{"compound": "Ag2SnCl6", "space_group": "P-31m, trigonal", "method": "HSE06 hybrid DFT", "computed energy gap [eV]": 1.64}
{"compound": "BN", "space_group": "P6_3/mmc, hexagonal", "observed": "BN (hexagonal (h-BN), P63/mmc): smallest direct gap = 6.45 eV (film, doped, 300 K, photocurrent excitation spectroscopy); BN (hexagonal B12): density = 2.25 g/cm³ (X-ray density)", "method": "HSE06 hybrid DFT", "computed minimum direct band gap [eV]": 6.11, "ρ [g cm⁻³]": 1.90, "ΔE vs. competing phases [meV per atom]": -1208}
{"compound": "Ba2AlP2", "space_group": "Cmc21", "method": "optB88-vdW", "remark": "doubtful: it includes the strain energy of another functional's geometry", "formation energy [eV per atom]": -1.03}
{"compound": "NdSb5O12", "space_group": "R-3m, rhombohedral", "method": "r2SCAN meta-GGA", "average volume per atom [A^3/atom]": 13.9}
{"compound": "W2SnS4Se2", "space_group": "P3m1", "method": "DFT-LDA", "average DOS within approximately ±0.2 eV of the Fermi level [states/eV per atom]": 0.174}
{"compound": "MgIn", "space_group": "I4_1/a, tetragonal", "method": "r2SCAN meta-GGA", "computed energy gap [eV]": 0.00}
{"compound": "non-crystalline Nb2O5–GeO2 (80.2 mol% Nb2O5, 19.8 mol% GeO2)", "method": "r2SCAN+rVV10", "remark": "a learned potential made the glass", "average cation coordination number": 5.377, "average distance between bonded atoms [Å]": 1.933, "ΔE_form [eV per atom]": -2.727}
{"compound": "SnS2O6", "space_group": "P-3m1, trigonal", "method": "optB88-vdW", "average volume per atom [A^3/atom]": 15.1}
{"compound": "P-4m2 AlInP2(100) [zincblende (110)] on Cmcm Al2TiO5(010)", "method": "r2SCAN+rVV10", "work of interfacial separation [J/m2]": 0.993, "shortest interfacial contact distance [Å]": 1.79, "interfacial dipole [eV]": -0.176}
{"compound": "BaCo(CO3)F2", "space_group": "P6_3, hexagonal", "method": "r2SCAN+U and HSE06", "position of the strongest infrared absorption band [cm⁻¹]": 1459, "integrated IR intensity (strongest peak) [km/mol]": 2901, "ΣI_IR [km/mol]": 4269, "highest polar longitudinal optical phonon frequency [cm⁻¹]": 1545}
{"compound": "Mo2Ni6Cu", "space_group": "P42/mnm", "method": "r2SCAN meta-GGA", "average interband ε₂ between 800 and 2500 nm": 51}
{"compound": "SnW2O8", "space_group": "P2/c, monoclinic", "system": "at 600 K", "method": "r2SCAN meta-GGA", "ω at 50% κ_ph accumulation (100 nm grains) [cm⁻¹]": 63, "ω at 90% κ_ph accumulation (100 nm grains) [cm⁻¹]": 274}